DFT (PBE) predicts that MgZn2Te3 (Imm2) (+3% biaxial strain in the (001) plane) has a mh* (harmonic average over directions) of 0.245 m_0, a strain energy of 8.138 meV/atom and an avg. in-plane stress (+ = tension) of 1.403 GPa.
PET-OMat-S (machine-learned potential) gives Br2Cl4Cs2Sn (I4/mmm, tetragonal) a B0 of 8 GPa.
PET-OMAD-S (machine-learned potential) gives SrCaPd4P4 (Cmmm) a modulus of rigidity (Hill average) of 52.63 GPa, a modulus of elasticity (Hill average) of 137.2 GPa, a largest normal-mode wavenumber at the simulation cell's Brillouin-zone center of 418.1 cm-1, a ΔH_mix relative to SrPd2P2 (I4/mmm) and CaPd2P2 (I4/mmm) of 2.915 meV/atom, a Hill-averaged Poisson ratio of 0.303 and a longitudinal sound velocity vl (polycrystalline) of 5.262 km/s.
DFT (PBEsol) predicts that B2 MnV has a unit-cell edge length a of 2.837 angstrom, a D_calc of 7.700 g cm⁻³ and an average nearest-neighbor distance of 2.457 angstrom. Experiment gives it a = 2.9 Å (diffraction).
HSE06@PBE gives As3Ga7P4 (R3, rhombohedral) (+1% biaxial strain in (0001), no Poisson relaxation) a computed VBM–CBM gap of 1.88 eV.
r²SCAN+rVV10 gives Hg5Mg3Zr (I4mm, tetragonal) a total magnetic moment per atom of 0.00 μB/atom.
r2SCAN meta-GGA gives HfS2 (R-3m, rhombohedral) a Fröhlich coupling constant for electrons of 2.07, a large electron polaron binding energy of 74.1 meV, a Fröhlich αh of 1.75, a large-polaron binding energy Ep (holes) of 61.0 meV, a mode-averaged longitudinal polar-optical phonon energy of 35 meV and a clamped-ion dielectric constant ε∞ for polaron modeling of 6.15.
DFT-LDA predicts that zinc-blende CdTe (F-43m) has a B0 of 46 GPa. In the lab, it shows a bulk modulus of 42.4 GPa.
r2SCAN meta-GGA gives N3Nb2Ti (P-6m2, hexagonal) a volume of 10.5 Å3/atom.
DFT (PBE) predicts that BNi2(112) surface (I4/mcm, tetragonal) (without spin polarization) has a work function of 4.86 eV.
r2SCAN meta-GGA predicts that LaRhP (I41md) has a D_calc of 7.35 g cm⁻³, a signed distance to the hull of all other phases (positive above) of -21 meV/atom and a total density of states (TDOS) at EF of 0.53 per eV per atom.
r²SCAN+rVV10 gives AlAsO4 (I41md) an effective hole mass mh* along the direction of largest mass of 1.93 m_0, a vertical energy spacing from the valence band edge to the next band below of 0.64 eV, a minimum interband spacing to the next-higher band over near-edge electron states of 2.82 eV and a minimum VB1–VB2 splitting over states near the VBM of 0.57 eV.
DFT-LDA gives a (001) film of GdSb (about 9 Å thick) (remark: doubtful) a DOS within ~0.2 eV of EF of 0.258 states/eV per atom and a spin polarization near the Fermi level of -30.22 %.
DFT (PBE) gives B2CoNi2Y (Cmmm, orthorhombic) a computed VBM–CBM gap of 0.00 eV.
DFT-LDA predicts that Sb2Se5Sn2(010) surface (Cm, monoclinic) (11.8-Å-thick slab) has a surface ionization energy of 4.99 eV.
r²SCAN+rVV10 gives OSiTe (Cmc21, orthorhombic) an enthalpy of formation of -1.44 eV/atom.
PBEsol+DMFT at 600 K gives double perovskite Ba2FeO6W (Fm-3m, cubic) (double counting: following, kelvin: 600) a magnetic-ion PDOS normalized to the total DOS at the poorer DMFT gap edge (0 when the gap is absent or determined by a wide band) of 7 %.
r2SCAN meta-GGA gives CeRhSn (P-62m, hexagonal) (remark: the magnetic order is undecided) a site magnetic moment (max.) of 0.74 Bohr magnetons, a magnetization of 0.00 T, an absolute value of the spin polarization at EF of 0.0 % and an energy by which FM order is favored over the best competing order of -1 meV per magnetic atom.
r2SCAN meta-GGA predicts that AuNi4Sc (F-43m, cubic) has a spectral width of the transparent region above the lowest plasmon frequency of 0.00 eV, a spectral width of the hyperbolic region of 0.00 eV, a C* (CIE L*C*h) of 11, a lightness index L* of 83, an a* of 0.00 and a yellowness (b*) of 11.
r²SCAN+rVV10 gives Cs3NaO18Pb8 (R-3m, rhombohedral) a volume of 20.6 Å3/atom.
r2SCAN meta-GGA gives KV2H7 (Amm2) a volume of 10.6 Å3/atom.
r2SCAN meta-GGA gives Li2O7SrTa2 (I4/mmm, tetragonal) a Fröhlich coupling constant for electrons of 2.34, a large electron polaron binding energy of 186.6 meV, a clamped-ion dielectric constant ε∞ for polaron modeling of 4.24, a total (electronic + ionic) dielectric constant used for polaron modeling of 52.5 and a mode-averaged longitudinal polar-optical phonon energy of 78 meV.
r²SCAN+D4 gives I2O3Te4Ti6 (Immm, orthorhombic) a site magnetic moment (max.) of 0.92 Bohr magnetons, a magnetization of 0.00 T and an absolute value of the spin polarization at EF of 23 %.
isotropic Eliashberg theory in PBEsol gives Au4Lu (I4/m, tetragonal) a superconducting transition temperature from isotropic Eliashberg theory of 0.0 K.
BLYP predicts that BaAlGeH (P3m1) (-1% biaxial strain in the (0001) plane) has a volume of 23.0 Å3/atom. Experiment gives unstrained BaAlGeH (P3m1) a volume of 21.32 Å³/atom (300 K, diffraction).
DFT (PBEsol) gives AgCl6Cs2In double perovskite (+2% uniaxial strain parallel to [111]) (remark: doubtful) a static relative permittivity of 10.1.
HSE06 hybrid DFT gives Cl3Na (R-3m, rhombohedral) a computed VBM–CBM gap of 3.46 eV.
r2SCAN meta-GGA gives MnSiTa (Pnma, orthorhombic) a total magnetic moment per atom of 0.69 μB/atom.
r2SCAN meta-GGA gives CaIn2Pt (Cmcm, orthorhombic) a spectral width of the hyperbolic region of 0.00 eV, a C* (CIE L*C*h) of 6, a lightness index L* of 76, an a* of 4, a yellowness (b*) of -4 and a minimum principal-axis plasma energy ħω_p,min of 3.92 eV.
r2SCAN meta-GGA gives CCr3Ge (Cmcm, orthorhombic) (without spin polarization) a volume of 11.0 Å3/atom.
r2SCAN meta-GGA predicts that GeTaN3 (C2/m) has an enthalpy of formation of -0.67 eV/atom.
r²SCAN+rVV10 gives SeBr2 (Fdd2) a total magnetic moment per atom of 0.00 μB/atom.